## PbNb2O6 [C2/c]
r2SCAN results
static dielectric constant κ: 50
measured: PbNb2O6 (phase not stated): static permittivity = 225 (ceramic)

## rhombohedral Bi2Te3 [R-3m]
r²SCAN+rVV10 results
static dielectric constant κ: 74
measured: static permittivity = 75 (single crystal, along c, 15 K, far-infrared reflectivity)